Na3MnRh3S8 [No. 166]
functional: DFT (r2SCAN)
Curie Weiss temperature: -73 K

GaN–InAlN (In fraction 0.375) heterointerface, strained to GaN (0001)
functional: HSE06 + spin-orbit coupling
theoretical first layer's gap: 3.223 eV

sapphire (alumina), N–Cu complex (N_O–Cu_i)
functional: hybrid DFT (HSE06)
metastable transition level above valence band (+4/+3): 0.08 eV
metastable transition level below conduction band (+4/+3): 8.02 eV

VCu5Au6 [No. 71]
functional: DFT (r2SCAN)
states at Fermi level with spin-orbit coupling: 0.36 per eV per atom

La2GaN3 [C2/c], N vacancy, site 4e at 0 0.6 0.25, in equilibrium with the phases into which the crystal would decompose
functional: r2SCAN with HSE06 band edges
remark: further charges may be stable
formation energy with Fermi level at valence band top (charge +3): -2.73 eV
formation energy with Fermi level at valence band top (charge +2): -1.75 eV
formation energy with Fermi level at valence band top (charge +1): -0.96 eV
formation energy with Fermi level at valence band top (charge 0): 1.34 eV
formation energy with Fermi level at valence band top (charge -1): 4.14 eV

AuPb2 contact on SiGe(001)
functional: r2SCAN with HSE06 band edges
remark: this method failed its lab check
electron barrier: 0.81 eV
hole barrier: 0.22 eV

CsAlSi [P63/mmc]
functional: PET-OMat-S+D3(BJ) (machine-learned potential)
remark: without LO-TO splitting
highest zone-center phonon: 429 cm⁻¹

Zr2PtZn [No. 38]
functional: DFT (r2SCAN)
bulk modulus: 141 GPa

MnSbO4 [Pbcn]
functional: r2SCAN+U
quadrupole coupling size (Sb): 125 MHz
highest NQR line (Sb): 37.3 MHz

Al2Ga3N4P [Imm2]
functional: hybrid DFT (HSE06)
shear modulus (Hill average): 97.42 GPa
Young's modulus (Hill average): 244.5 GPa
highest zone-centre vibration of the computed cell: 738.7 cm⁻¹
energy of mixing from Al5N4P and Ga5N4P in the Imm2 structure: 6.399 meV/atom
Poisson's ratio (Hill average): 0.255
Vickers hardness (empirical estimate): 14.71 GPa

Ca3Ni4As4 [No. 71]
functional: r2SCAN, from the optical spectrum
plasma energy of the free electrons: 3.53 eV

BeCd3ZnTe5 [No. 160]
functional: PET-OMat-S (machine-learned potential)
lowest optical phonon at the zone centre (negative if imaginary): 23.64 cm⁻¹
mean lattice thermal conductivity at 300 K: 3.001 W/(m K)
lattice thermal conductivity across the c axis at 300 K: 3.129 W/(m K)
mean lattice thermal conductivity at 300 K with a single isotope of each element: 3.052 W/(m K)

BaBiAs [P21/m]
functional: hybrid DFT (HSE06)
theoretical band gap with spin-orbit coupling: 0.00 eV

GaBPSb [I212121]
functional: DFT (LDA)
remark: doubtful: the gap is so narrow that the bands may be crossed or inverted
theoretical band gap: 0.07 eV

TlGaSTe [P3m1], +2% biaxial strain in the (0001) plane
functional: HSE06+D3(BJ)
theoretical band gap: 0.00 eV

palladium monotelluride [No. 216]
functional: DFT (LDA)
volume: 25.3 Å³ per atom
experiment: PdTe (P63/mmc): volume 21.17 Å³/atom (diffraction)

Gd2Si2O7 [P21/c]
functional: DFT (r2SCAN)
volume: 11.9 Å³ per atom
experiment: Gd2Si2O7 (P-1): volume 12.29 Å³/atom (diffraction)

Li2ZnSnS4 [I-4]
functional: DFT (r2SCAN)
electronic permittivity by r2SCAN: 4.69

1L-PdSe2 contacted by Zn(0001)
functional: r2SCAN+rVV10
unrelaxed work of separation: 0.495 J/m²
spacing: 2.84 Å
work function of the contact: 4.330 eV
change of vacuum level on adding the sheet: 0.212 eV

Ba3Mn2O8 [R-3m], (0001) surface, ending in Ba over 3 O
functional: r2SCAN+U
outer atoms move out from slab middle (Ba): -0.14 Å

a-SiO2–MgO (92 mol% SiO2, 8 mol% MgO)
functional: r2SCAN with HSE06's shift
remark: a learned potential made the glass
theoretical Tauc gap: 7.344 eV
refractive index at 633 nm: 1.484

Cs2LiRhCl6 [No. 164]
functional: r2SCAN+rVV10
field gradient Vzz (Cs): 4.63 ×10²¹ V/m²
field gradient's asymmetry (Cs): 0.00
quadrupole coupling size (Cs): 0.384 MHz
highest NQR line (Cs): 0.082 MHz
field gradient Vzz (Li): 0.036 ×10²¹ V/m²
field gradient's asymmetry (Li): 0.00

HgMnSe2 [No. 166]
functional: r2SCAN+rVV10
field gradient Vzz (Mn): 0.01 ×10²¹ V/m²
field gradient's asymmetry (Se): 0.00

ZrCl2(0001) (R3m) with a ScAl3N4(010) (Cm) [wurtzite (11-20)] overlayer
functional: r2SCAN+rVV10
work of separation: 0.32 J/m²
shortest distance across: 2.80 Å
interface dipole: 0.18 eV

ScCl3 [R-3]
functional: r2SCAN+rVV10
gap slope with pressure: -173 meV/GPa
theoretical gap slope with log volume: 2.71 eV
theoretical least direct gap slope with log volume: 1.16 eV
hydrostatic bulk modulus: 15.7 GPa

PaI4F [No. 87]
functional: r2SCAN+rVV10
formation energy: -1.62 eV per atom

GaBi2 [I4/mmm]
functional: DFT-PBEsol
lowest optical phonon at the zone centre (negative if imaginary): 44.41 cm⁻¹

antiperovskite Co3InN
functional: DFT (r2SCAN)
largest atomic moment: 1.09 μB
magnetisation: 0.69 T
size of the spin polarisation at Fermi level: 51 %
lead of parallel spins over the best other order: 82 meV per magnetic atom

Cu2InAlSe2S2 [No. 1]
functional: HSE06 + spin-orbit coupling
undoped Seebeck coefficient (best conducting, 900 K): -576 μV/K
undoped Seebeck coefficient (second, 900 K): -673 μV/K
undoped Seebeck coefficient (third, 900 K): -684 μV/K

ThB2C [No. 166]
functional: the RPA on the bulk modulus (on r2SCAN's orbitals)
bulk modulus by the RPA: 195 GPa

La3MnAlSe7 [No. 173], temp. 600 K
functional: r2SCAN+rVV10
frequency below which heat is carried in 100 nm grains (50%): 31 cm-1
frequency below which heat is carried in 100 nm grains (90%): 92 cm-1

tetragonal arsenic pentoxide, temp. 600 K
functional: DFT (r2SCAN)
frequency below which heat is carried (50%): 87 cm-1
frequency below which heat is carried (90%): 256 cm-1